CaO6PtTe (P312) by HSE06 → calculated minimum direct band gap 4.27 eV, calculated E_g (with SOC) 4.03 eV, calculated lowest direct energy gap with spin–orbit effects 4.12 eV
TaS3 (P21/m) by r2SCAN+rVV10 → calculated minimum direct band gap 0.56 eV; vs expt.: TaS3 (orthorhombic, C2221): band gap = 0.14 eV (Peierls (CDW) gap 2Δ, below the Peierls transition, resistivity)
orthorhombic Br2Pb, structure from r2SCAN with the rVV10 vdW correction by LC-ωPBE → calculated minimum direct band gap 8.87 eV; vs expt.: optical gap = 3.93 eV (8 K, two-photon excitation spectroscopy)
Ba(PF6)Cl (R3m) by HSE06 → calculated minimum direct band gap 7.03 eV, calculated E_g (with SOC) 7.03 eV
HP-B3KO5 by HSE06 → calculated minimum direct band gap 7.66 eV, calculated E_g (with SOC) 7.66 eV
CrHo2S4 (Pca21) by HSE06 (remark: 4f levels left out) → calculated minimum direct band gap 1.22 eV
CoRh3O6 (R3) by HSE06 → calculated minimum direct band gap 2.55 eV, calculated E_g (with SOC) 2.46 eV
Al2MnTe4 (I-42m) by GW (G₀W₀@r2SCAN) → calculated minimum direct band gap 2.62 eV, calculated E_g (with SOC) 2.21 eV, quasi-particle pole strength at the valence band top 0.76, QP renormalization factor Z_CBM 0.74